cubic LAO; WC; calculated bandgap energy: 3.44 eV [experimental value: LaAlO3 (R-3c): band gap 5.6 eV (single crystal, optical measurement)]
K3NaSn3Se8 (P4/nbm); HSE; calculated bandgap energy: 2.40 eV [experimental value: K3NaSn3Se8 (tetragonal): band gap 2.2 eV]